Simulation summary

compound; space group; case; theory; average volume per atom [Å3/atom]; measured
Sc2InSe; R-3m; +1.5% uniaxial strain along [11-20]; PBEsol; 21.8; -
La3Pd5Al6; Pmmn; -; r2SCAN; 19.6; -
K3Pm2TmTe6; C2/m; -; r²SCAN+rVV10; 35.6; -
Ga4As3Sb; I-42m; -; HSE06; 24.3; -
Ca4NiGa3; Pmm2; -; r2SCAN; 25.1; -
Sn5Se5S; C2/m; -; PBEsol; 26.1; -
La5Al2Ge2; Cmce; -; r2SCAN; 30.3; -
Mo6Co6C; Fd-3m; -; r2SCAN; 12.4; -
SrGaSi; P-6m2; -; PBEsol; 23.2; -
MgTl2ZnF6; Fm-3m; -; AM05+U; 13.5; -
NiAu2CuIn2; P3m1; -; PBEsol; 16.2; -
YNi2; Fd-3m; -; r2SCAN; 15.1; volume 15.26 Å³/atom (diffraction)
Sr3Ag3Sn; C2/m; -; r2SCAN; 31.3; -
CuZn2Al3O8; R-3m; -; r2SCAN; 9.6; -
wurtzite BeO; P63mc; -; SevenNet-l3i5 (machine-learned potential); 7.0; volume 6.90 Å³/atom (diffraction)
Rb4SSe; P4/mmm; -; MS-B86bl; 44.3; -